PET-OMAD-S (machine-learned potential) run on NbIr3 in Pm-3m finished: lowest q = 0 optical phonon frequency ν_opt (minus sign if imaginary) = 136.4 cm⁻¹, mean linear expansion coefficient α at room temperature = 6.045 ppm/K, Grüneisen γ(300 K) = 2.045, constant-pressure heat capacity (Cp) at room temperature = 96.24 J/(mol K), entropy at 298.15 K = 135.36 J/(mol K)
PBEsol run on scheelite-type lead molybdate (PbMoO4) finished: lowest q = 0 optical phonon frequency ν_opt (minus sign if imaginary) = 63.72 cm⁻¹, mean linear expansion coefficient α at room temperature = 15.74 ppm/K, Grüneisen γ(300 K) = 1.573, constant-pressure heat capacity (Cp) at room temperature = 120.66 J/(mol K), entropy at 298.15 K = 159.48 J/(mol K) [measured: linear thermal expansion coefficient = 18.7 10⁻⁶/K (powder, 298 to 1173 K, high-temperature X-ray diffraction), Grüneisen parameter = 1.362 (298 K, Hill average from single-crystal elastic constants, ultrasonic pulse), heat capacity = 120 J/(mol K), standard entropy = 166 J/(mol K) (tetragonal)]
PET-OMAD-S (machine-learned potential) run on tetragonal Ti2RuMo in P4/mmm, #123 finished: lowest q = 0 optical phonon frequency ν_opt (minus sign if imaginary) = 145.8 cm⁻¹, mean linear expansion coefficient α at room temperature = 7.872 ppm/K, Grüneisen γ(300 K) = 1.672, constant-pressure heat capacity (Cp) at room temperature = 93.24 J/(mol K), entropy at 298.15 K = 113.92 J/(mol K)
PBEsol run on Ga4P3As in R3m finished: lowest q = 0 optical phonon frequency ν_opt (minus sign if imaginary) = 59.33 cm⁻¹, mean linear expansion coefficient α at room temperature = 5.473 ppm/K, in-plane (⊥ c) coefficient of linear thermal expansion at room temperature = 5.495 ppm/K, linear expansion coefficient α∥c at room temperature = 5.428 ppm/K, Grüneisen γ(300 K) = 0.744, constant-pressure heat capacity (Cp) at room temperature = 178.32 J/(mol K)
PBE run on AlB2-type VB2 in P6/mmm finished: lowest q = 0 optical phonon frequency ν_opt (minus sign if imaginary) = 467.6 cm⁻¹, mean linear expansion coefficient α at room temperature = 5.782 ppm/K, in-plane (⊥ c) coefficient of linear thermal expansion at room temperature = 3.533 ppm/K, linear expansion coefficient α∥c at room temperature = 10.28 ppm/K, Grüneisen γ(300 K) = 1.499, constant-pressure heat capacity (Cp) at room temperature = 46.47 J/(mol K) [measured: linear thermal expansion coefficient = 7.6 10⁻⁶/K (300 to 1300 K), linear thermal expansion coefficient = 4.7 10⁻⁶/K (in the basal plane, 300 K, high-temperature X-ray powder diffraction), heat capacity = 46.98 J/(mol K) (AlB2 type)]
PBEsol run on hexagonal rhodium aluminide (RhAl) in P63/mmc, #194 finished: lowest q = 0 optical phonon frequency ν_opt (minus sign if imaginary) = 98.62 cm⁻¹, mean linear expansion coefficient α at room temperature = 9.789 ppm/K, in-plane (⊥ c) coefficient of linear thermal expansion at room temperature = 13.21 ppm/K, linear expansion coefficient α∥c at room temperature = 2.947 ppm/K, Grüneisen γ(300 K) = 1.964, constant-pressure heat capacity (Cp) at room temperature = 46.70 J/(mol K)
PBEsol run on CaNi2Si2 in I4/mmm finished: lowest q = 0 optical phonon frequency ν_opt (minus sign if imaginary) = 141.7 cm⁻¹, mean linear expansion coefficient α at room temperature = 11.77 ppm/K, Grüneisen γ(300 K) = 1.617, constant-pressure heat capacity (Cp) at room temperature = 114.95 J/(mol K), entropy at 298.15 K = 131.15 J/(mol K)
PBEsol run on tetragonal PdO in P42/mmc finished: lowest q = 0 optical phonon frequency ν_opt (minus sign if imaginary) = 157.9 cm⁻¹, in-plane (⊥ c) coefficient of linear thermal expansion at room temperature = 4.969 ppm/K, Grüneisen γ(300 K) = 1.089, constant-pressure heat capacity (Cp) at room temperature = 38.48 J/(mol K), entropy at 298.15 K = 40.54 J/(mol K) [measured: linear thermal expansion coefficient = 6.7 10⁻⁶/K (tetragonal, along a, 293 to 1023 K), heat capacity = 31.4 J/(mol K) (298 K), standard entropy = 39.3 J/(mol K) (298 K)]
PBEsol run on stolzite (lead tungstate) (PbWO4) finished: lowest q = 0 optical phonon frequency ν_opt (minus sign if imaginary) = 52.01 cm⁻¹, mean linear expansion coefficient α at room temperature = 14.25 ppm/K, Grüneisen γ(300 K) = 1.427, constant-pressure heat capacity (Cp) at room temperature = 120.18 J/(mol K), entropy at 298.15 K = 165.24 J/(mol K) [measured: linear thermal expansion coefficient = 26.8 10⁻⁶/K (PbWO4-I, scheelite type, along c, 300 to 450 K), heat capacity = 119.64 J/(mol K) (298 K), standard entropy = 167.8 J/(mol K) (tetragonal, 298 K)]
PBEsol run on hexagonal LaGa2 in P6/mmm, #191 finished: lowest q = 0 optical phonon frequency ν_opt (minus sign if imaginary) = 61.48 cm⁻¹, mean linear expansion coefficient α at room temperature = 12.01 ppm/K, in-plane (⊥ c) coefficient of linear thermal expansion at room temperature = 12.71 ppm/K, linear expansion coefficient α∥c at room temperature = 10.61 ppm/K, Grüneisen γ(300 K) = 1.477, constant-pressure heat capacity (Cp) at room temperature = 74.46 J/(mol K)
PBEsol run on anatase TiO2 in I41/amd, at 7.5 GPa finished: lowest q = 0 optical phonon frequency ν_opt (minus sign if imaginary) = 152.6 cm⁻¹, mean linear expansion coefficient α at room temperature = 3.734 ppm/K, Grüneisen γ(300 K) = 0.783, constant-pressure heat capacity (Cp) at room temperature = 54.75 J/(mol K), entropy at 298.15 K = 49.98 J/(mol K) [measured: TiO2 (anatase, I41/amd) at ambient pressure: linear thermal expansion coefficient = 10.2 10⁻⁶/K (polycrystal), heat capacity = 55.48 J/(mol K) (298 K), standard entropy = 50 J/(mol K) (298.15 K); TiO2 (rutile, P42/mnm) at ambient pressure: Grüneisen parameter = 1.721 (298 K, thermal, from Hill average bulk modulus, ultrasonic pulse)]
PET-OMAD-S (machine-learned potential) run on rhombohedral ordered Cd0.5Zn0.5Te in R3m, #160 finished: lowest q = 0 optical phonon frequency ν_opt (minus sign if imaginary) = 36.00 cm⁻¹, mean linear expansion coefficient α at room temperature = 6.907 ppm/K, Grüneisen γ(300 K) = 0.676, constant-pressure heat capacity (Cp) at room temperature = 48.62 J/(mol K), entropy at 298.15 K = 87.72 J/(mol K)
PET-OMAD-S (machine-learned potential) run on wurtzite aluminum antimonide (AlSb) finished: lowest q = 0 optical phonon frequency ν_opt (minus sign if imaginary) = 47.70 cm⁻¹, mean linear expansion coefficient α at room temperature = 0.906 ppm/K, in-plane (⊥ c) coefficient of linear thermal expansion at room temperature = 1.423 ppm/K, linear expansion coefficient α∥c at room temperature = -0.126 ppm/K, Grüneisen γ(300 K) = 0.110, constant-pressure heat capacity (Cp) at room temperature = 45.62 J/(mol K) [measured: AlSb (F-43m): linear thermal expansion coefficient = 4.2 10⁻⁶/K (300 K), Grüneisen parameter = 0.6 (high-temperature value, thermal expansion); AlSb (zincblende, F-43m): linear thermal expansion coefficient = 4.88 10⁻⁶/K, heat capacity = 46.4 J/(mol K) (298.15 K)]
PBEsol run on tetragonal PbSiGe2 in P-4m2, #115 finished: lowest q = 0 optical phonon frequency ν_opt (minus sign if imaginary) = 50.20 cm⁻¹, mean linear expansion coefficient α at room temperature = 5.677 ppm/K, Grüneisen γ(300 K) = 0.641, constant-pressure heat capacity (Cp) at room temperature = 93.00 J/(mol K), entropy at 298.15 K = 145.00 J/(mol K)
PBEsol run on InBN2 in P-4m2 finished: lowest q = 0 optical phonon frequency ν_opt (minus sign if imaginary) = 242.5 cm⁻¹, mean linear expansion coefficient α at room temperature = 5.574 ppm/K, in-plane (⊥ c) coefficient of linear thermal expansion at room temperature = 7.285 ppm/K, linear expansion coefficient α∥c at room temperature = 2.154 ppm/K, Grüneisen γ(300 K) = 1.351, constant-pressure heat capacity (Cp) at room temperature = 64.88 J/(mol K)
PBEsol run on alpha-beryllium oxide (BeO), P = 3 GPa finished: lowest q = 0 optical phonon frequency ν_opt (minus sign if imaginary) = 324.0 cm⁻¹, mean linear expansion coefficient α at room temperature = 3.993 ppm/K, in-plane (⊥ c) coefficient of linear thermal expansion at room temperature = 4.177 ppm/K, linear expansion coefficient α∥c at room temperature = 3.624 ppm/K, Grüneisen γ(300 K) = 0.883, constant-pressure heat capacity (Cp) at room temperature = 25.44 J/(mol K) [measured: BeO (P63mc) at ambient pressure: linear thermal expansion coefficient = 7.1 10⁻⁶/K (in the basal plane, 301 to 525 K), linear thermal expansion coefficient = 8.9 10⁻⁶/K (along c, 301 to 1405 K), Grüneisen parameter = 1.19 (298 K), heat capacity = 24.92 J/(mol K); BeO (wurtzite, P63mc) at ambient pressure: linear thermal expansion coefficient = 7.5 10⁻⁶/K (ceramic)]
PBEsol run on delafossite InCuO2 in R-3m, #166 finished: lowest q = 0 optical phonon frequency ν_opt (minus sign if imaginary) = 125.0 cm⁻¹, mean linear expansion coefficient α at room temperature = 4.085 ppm/K, in-plane (⊥ c) coefficient of linear thermal expansion at room temperature = 4.986 ppm/K, Grüneisen γ(300 K) = 0.636, constant-pressure heat capacity (Cp) at room temperature = 80.80 J/(mol K), entropy at 298.15 K = 96.92 J/(mol K)
PET-OMAD-S (machine-learned potential) run on α-tantalum hemicarbide (Ta2C) finished: lowest q = 0 optical phonon frequency ν_opt (minus sign if imaginary) = 117.7 cm⁻¹, mean linear expansion coefficient α at room temperature = 5.275 ppm/K, in-plane (⊥ c) coefficient of linear thermal expansion at room temperature = 5.707 ppm/K, linear expansion coefficient α∥c at room temperature = 4.411 ppm/K, Grüneisen γ(300 K) = 1.524, constant-pressure heat capacity (Cp) at room temperature = 59.61 J/(mol K) [measured: linear thermal expansion coefficient = 7.8 10⁻⁶/K, heat capacity = 60.95 J/(mol K) (298.15 K)]
PBEsol run on L21 ScNi2Al finished: lowest q = 0 optical phonon frequency ν_opt (minus sign if imaginary) = 137.6 cm⁻¹, mean linear expansion coefficient α at room temperature = 12.28 ppm/K, Grüneisen γ(300 K) = 1.839, constant-pressure heat capacity (Cp) at room temperature = 95.08 J/(mol K), entropy at 298.15 K = 116.56 J/(mol K)
PBEsol run on tetragonal Pt5InP in P4/mmm, #123 finished: lowest q = 0 optical phonon frequency ν_opt (minus sign if imaginary) = 60.55 cm⁻¹, mean linear expansion coefficient α at room temperature = 9.643 ppm/K, Grüneisen γ(300 K) = 2.667, constant-pressure heat capacity (Cp) at room temperature = 171.01 J/(mol K), entropy at 298.15 K = 269.22 J/(mol K)
PBEsol run on tetragonal tantalum nitride (TaN) in I41md, #109 finished: lowest q = 0 optical phonon frequency ν_opt (minus sign if imaginary) = 168.1 cm⁻¹, mean linear expansion coefficient α at room temperature = 4.209 ppm/K, in-plane (⊥ c) coefficient of linear thermal expansion at room temperature = 4.310 ppm/K, linear expansion coefficient α∥c at room temperature = 4.005 ppm/K, Grüneisen γ(300 K) = 1.579, constant-pressure heat capacity (Cp) at room temperature = 37.44 J/(mol K) [measured: TaN (hcp): linear thermal expansion coefficient = 3.6 10⁻⁶/K; TaN (phase not stated): linear thermal expansion coefficient = 3.6 10⁻⁶/K (300 to 973 K), linear thermal expansion coefficient = 3.6 10⁻⁶/K (294 to 977 K, approximate), heat capacity = 9.7 cal/(mol K) (293 K)]
PET-OMAD-S (machine-learned potential) run on half-Heusler ScAuSn in F-43m finished: lowest q = 0 optical phonon frequency ν_opt (minus sign if imaginary) = 150.7 cm⁻¹, mean linear expansion coefficient α at room temperature = 11.18 ppm/K, Grüneisen γ(300 K) = 1.771, constant-pressure heat capacity (Cp) at room temperature = 72.75 J/(mol K), entropy at 298.15 K = 111.78 J/(mol K)
PBEsol run on tetragonal RuIrNiAl3 in P4mm, #99 finished: lowest q = 0 optical phonon frequency ν_opt (minus sign if imaginary) = 108.8 cm⁻¹, mean linear expansion coefficient α at room temperature = 8.383 ppm/K, Grüneisen γ(300 K) = 1.843, constant-pressure heat capacity (Cp) at room temperature = 135.36 J/(mol K), entropy at 298.15 K = 150.96 J/(mol K)
PET-OMAD-S (machine-learned potential) run on tetragonal LaIrSi3 in I4mm, #107 finished: lowest q = 0 optical phonon frequency ν_opt (minus sign if imaginary) = 102.5 cm⁻¹, mean linear expansion coefficient α at room temperature = 12.02 ppm/K, Grüneisen γ(300 K) = 2.079, constant-pressure heat capacity (Cp) at room temperature = 115.50 J/(mol K), entropy at 298.15 K = 151.40 J/(mol K) [measured: heat capacity = 106 J/(mol K) (BaNiSn3-type tetragonal, ceramic, 300 K, relaxation calorimetry)]
PET-OMAD-S (machine-learned potential) run on α-quartz SiO2 in P3221 finished: lowest q = 0 optical phonon frequency ν_opt (minus sign if imaginary) = 123.1 cm⁻¹, mean linear expansion coefficient α at room temperature = 5.584 ppm/K, in-plane (⊥ c) coefficient of linear thermal expansion at room temperature = 4.726 ppm/K, linear expansion coefficient α∥c at room temperature = 7.301 ppm/K, Grüneisen γ(300 K) = 0.289, constant-pressure heat capacity (Cp) at room temperature = 45.66 J/(mol K) [measured: linear thermal expansion coefficient = 14 10⁻⁶/K (quartz, quartz sand), linear thermal expansion coefficient = 14.3 10⁻⁶/K (quartz, in the basal plane, 298 K), linear thermal expansion coefficient = 14 10⁻⁶/K (low quartz, along c, 273 to 833 K), Grüneisen parameter = 0.667 (α-quartz, 293 K, from measured expansion, bulk modulus and heat capacity), heat capacity = 44.4 J/(mol K) (298.15 K, evaluated compilation)]
PBEsol run on Ca2Bi in I4/mmm finished: lowest q = 0 optical phonon frequency ν_opt (minus sign if imaginary) = 50.02 cm⁻¹, mean linear expansion coefficient α at room temperature = 18.03 ppm/K, in-plane (⊥ c) coefficient of linear thermal expansion at room temperature = 20.00 ppm/K, linear expansion coefficient α∥c at room temperature = 14.08 ppm/K, Grüneisen γ(300 K) = 1.447, constant-pressure heat capacity (Cp) at room temperature = 74.25 J/(mol K)
PBEsol run on orthorhombic Ca3Al2Si2 in Immm, #71 finished: lowest q = 0 optical phonon frequency ν_opt (minus sign if imaginary) = 99.40 cm⁻¹, mean linear expansion coefficient α at room temperature = 12.61 ppm/K, Grüneisen γ(300 K) = 1.196, constant-pressure heat capacity (Cp) at room temperature = 163.17 J/(mol K), entropy at 298.15 K = 206.85 J/(mol K)
PET-OMAD-S (machine-learned potential) run on tetragonal calcium tungstate (CaWO4) in I41/amd, #141 finished: lowest q = 0 optical phonon frequency ν_opt (minus sign if imaginary) = 65.43 cm⁻¹, mean linear expansion coefficient α at room temperature = 8.569 ppm/K, Grüneisen γ(300 K) = 0.923, constant-pressure heat capacity (Cp) at room temperature = 116.10 J/(mol K), entropy at 298.15 K = 144.12 J/(mol K) [measured: CaWO4 (I41/a): standard entropy = 126.4 J/(mol K) (298.15 K, evaluated compilation); CaWO4 (scheelite, I41/a): linear thermal expansion coefficient = 14.1 10⁻⁶/K (polycrystal, 298 to 1123 K, dilatometry), heat capacity = 116 J/(mol K) (292 to 323 K); CaWO4 (tetragonal, I41/a): Grüneisen parameter = 1.177 (293 K, Hill average of single-crystal elastic constants)]
PBEsol run on rhombohedral GaBP2 in R3m, #160 finished: lowest q = 0 optical phonon frequency ν_opt (minus sign if imaginary) = 122.7 cm⁻¹, mean linear expansion coefficient α at room temperature = 4.873 ppm/K, in-plane (⊥ c) coefficient of linear thermal expansion at room temperature = 5.464 ppm/K, linear expansion coefficient α∥c at room temperature = 3.691 ppm/K, Grüneisen γ(300 K) = 0.791, constant-pressure heat capacity (Cp) at room temperature = 77.16 J/(mol K)
PBEsol run on tetragonal In2GaAs3 in I-4m2, #119 finished: lowest q = 0 optical phonon frequency ν_opt (minus sign if imaginary) = 49.65 cm⁻¹, mean linear expansion coefficient α at room temperature = 5.594 ppm/K, Grüneisen γ(300 K) = 0.666, constant-pressure heat capacity (Cp) at room temperature = 142.38 J/(mol K), entropy at 298.15 K = 224.10 J/(mol K)
PBEsol run on tetragonal GaAl2N2As in I-4m2, #119 finished: lowest q = 0 optical phonon frequency ν_opt (minus sign if imaginary) = 117.0 cm⁻¹, mean linear expansion coefficient α at room temperature = 3.188 ppm/K, Grüneisen γ(300 K) = 0.550, constant-pressure heat capacity (Cp) at room temperature = 117.54 J/(mol K), entropy at 298.15 K = 122.34 J/(mol K)
PBEsol run on CuAu-ordered GaP0.5As0.5 finished: lowest q = 0 optical phonon frequency ν_opt (minus sign if imaginary) = 83.79 cm⁻¹, mean linear expansion coefficient α at room temperature = 5.582 ppm/K, in-plane (⊥ c) coefficient of linear thermal expansion at room temperature = 5.658 ppm/K, linear expansion coefficient α∥c at room temperature = 5.430 ppm/K, Grüneisen γ(300 K) = 0.728, constant-pressure heat capacity (Cp) at room temperature = 45.32 J/(mol K) [measured: GaP0.5As0.5 (alloy, F-43m): linear thermal expansion coefficient = 5.91 10⁻⁶/K (lattice constant measurements)]